Computed values

WO2Cl2 [Pmc21], -3% equibiaxial strain in (100)
functional: GLLB-SC
calculated smallest direct gap: 3.018 eV
observed: unstrained WO2Cl2 (Cc): band gap 2.8 eV (UV-vis diffuse reflectance)

Ag2CdSiSeTe3 [Cm], -1.2% biaxial strain in the (100) plane
functional: HSE06 hybrid DFT
calculated smallest direct gap: 1.179 eV
energy relative to the unstrained cell: 2.098 meV/atom
mean in-plane stress, positive in tension: -0.925 GPa